Computed values

| formula | space group | functional | average volume per atom [Å³/atom] | observed |
|---|---|---|---|---|
| Na2BaPb | F-43m | r2SCAN meta-GGA | 34.8 | - |
| chalcopyrite lithium gallium telluride | - | DFT-LDA | 28.1 | - |
| RbFeS2 | C2/c | DFT (PBE) | 27.3 | - |
| strontium bromide | C2/m | r2SCAN meta-GGA | 35.7 | SrBr2 (P4/n): volume 32.08 Å³/atom (diffraction) |
| BeSc2S4 | P-3m1 | r2SCAN meta-GGA | 19.3 | - |
| ZrWZn | Imma | DFT (PBE) | 17.7 | - |
| calcium nickel nitride | P4_2/mmc | r2SCAN+rVV10 | 14.4 | volume 14.98 Å³/atom (diffraction) |
| LiAl4B3 | P-3m1 | r2SCAN meta-GGA | 12.2 | - |